{"formula": "Al₂Cu₉Zr₃", "sg": "Immm", "xc": "r²SCAN", "closest Cu–Cu contact distance [Å]": 2.36, "shortest Cu–Al bond length [Å]": 2.42, "shortest Zr–Cu bond length [Å]": 2.80}
{"formula": "Ti₂BaO₅", "sg": "C2/m", "case": "shear strain of +1.12% between the [100] and [010] directions", "xc": "HSE06", "remark": "doubtful: the cells may differ in a second way, such as a distortion that only some of them made, so their differences needn't come from the stated change", "theoretical E_gap [eV]": 3.33, "experimental value": "Ti2BaO5 (C2): optical gap = 3.4 eV (roughly, at an unstated temperature, from the optical absorption edge, on a single crystal)"}
{"formula": "CrC", "sg": "Fm-3m", "case": "+0.8% biaxial strain in the (110) plane", "xc": "PBEsol+DMFT", "theoretical E_gap [eV]": 0.00}
{"formula": "Nb₂Sr₄O₉", "sg": "P6₃/m", "case": "La on the Sr site (LaSr), Wyckoff 2b, (x, y, z) = (0, 0, 0)", "xc": "r²SCAN with HSE06 band edges", "remark": "further charges may be stable", "FWHM at room temperature of the luminescence from hole capture by a centre of charge 0 [eV]": 0.67}
{"formula": "amorphous NbO (atomic ratio Nb:O = 28.6:71.4)", "case": "Ge on the Nb site (GeNb)", "xc": "HSE06", "remark": "this method missed its lab check; a learned potential made the glass", "SD of vertical charge transition level from E_VBM across defect sites (q: 0 → -1) [eV]": 0.20, "SD of vertical charge transition level from E_VBM across defect sites (q: -3 → -2) [eV]": 0.43}
{"formula": "Ga₂Pt₄ZrSc", "sg": "P6̄m2", "xc": "r²SCAN", "4s orbital population per Ga atom (occupied states)": 1.2, "band center ε_4s − EF of occupied Ga states [eV]": -7.16, "4p orbital population per Ga atom (occupied states)": 2.4, "band center ε_4p − EF of occupied Ga states [eV]": -3.71}
{"formula": "FeCa₈Ge", "sg": "P4/nmm", "xc": "r²SCAN", "largest atomic magnetic moment [Bohr magnetons]": 2.74, "saturation magnetization [T]": 0.00, "abs((N_↑ − N_↓)/(N_↑ + N_↓)) at EF [%]": 0.00, "energetic preference for ferromagnetism over the lowest-lying alternative ordering [meV per magnetic atom]": -119}
{"formula": "(131) WYO₄ surface", "sg": "Cmmm", "case": "top layer O, then YWO₂, from the bulk band edges", "xc": "HSE06", "VBM depth below vacuum [eV]": 4.80}
{"formula": "SnPd₉Mg₂", "sg": "I4mm", "xc": "r²SCAN", "average Bader volume per Mg atom [Å3]": 5.4, "average Bader volume per Pd atom [Å3]": 17.8, "average Bader volume per Sn atom [Å3]": 15.2}
{"formula": "TiZrTaS6", "sg": "P3m1", "xc": "r²SCAN+D3(BJ)", "remark": "without LO-TO splitting", "highest-frequency Γ mode without LO–TO splitting [cm-1]": 387}
{"formula": "NaFe2Sb2", "sg": "I4/mmm", "case": "+1.6% uniaxial strain along [100]", "xc": "PBEsol", "average volume per atom [A^3/atom]": 20.5}
{"formula": "RhCa₂SrBa", "sg": "P4/mmm", "xc": "r²SCAN", "Sr NQCC (absolute value) [MHz]": 6.34, "highest NQR transition frequency for Sr [MHz]": 1.06, "Vzz(Ca) [×10²¹ V/m²]": -3.96, "quadrupole asymmetry parameter for calcium": 0.07, "Ca NQCC (absolute value) [MHz]": 3.91, "highest NQR transition frequency for Ca [MHz]": 0.837}
{"formula": "PaCrAsO₆", "sg": "P3̄1c", "xc": "r²SCAN+U", "average Bader volume per Cr atom [Å3]": 7.8, "average Bader volume per Pa atom [Å3]": 15.4, "average Bader volume per As atom [Å3]": 9.1, "average Bader volume per O atom [Å3]": 12.0}
{"formula": "AlVO4", "sg": "Cmcm", "case": "at 600 K", "xc": "r²SCAN", "grain-interior phonon thermal conductivity parallel to a at 100 nm grain size [W/(m K)]": 8.3, "lattice thermal conductivity κL of an individual 100 nm crystallite along the b axis [W/(m K)]": 7.2, "intragranular κ_lat along the c axis (grain size 100 nm) [W/(m K)]": 7.7}
{"formula": "NbCrS₂", "sg": "Pc", "xc": "r²SCAN+rVV10", "theoretical smallest direct band-gap energy Eg,dir [eV]": 0.33}
{"formula": "BiBa₄P₂", "sg": "I4̄2d", "xc": "r²SCAN+rVV10", "theoretical E_gap [eV]": 0.00}